Calculations on InZr4MgC2 (No. 187) with PBEsol yield a V/N of 18.3 A^3/atom.

With r2SCAN+SOC, we obtain for In3AlSb4 (Pm) a V/N of 33.6 A^3/atom.

Calculations on NbBiO4 (No. 88) with r2SCAN yield a V/N of 13.4 A^3/atom. Experiment gives NbBiO4 (P-1) a volume of 13.55 Å³/atom (diffraction).

With r2SCAN+U, we obtain for MnNi3Li3O8 (No. 2) a V/N of 9.0 A^3/atom.

With r2SCAN+U+rVV10, we obtain for VRb2I4Br2 (No. 12) a V/N of 36.3 A^3/atom.

Calculations on Ag5ZrMg4 (No. 123) with PET-OMat-S (machine-learned potential) (remark: doubtful: it relaxed to a cell whose proportions differ from the given one's by over 8%) yield a V/N of 18.9 A^3/atom.

With r2SCAN+U, we obtain for Pu4NaBr10 (No. 87) a V/N of 32.0 A^3/atom.

With r2SCAN, we obtain for MoNa2O2F4 (No. 14) a V/N of 14.1 A^3/atom.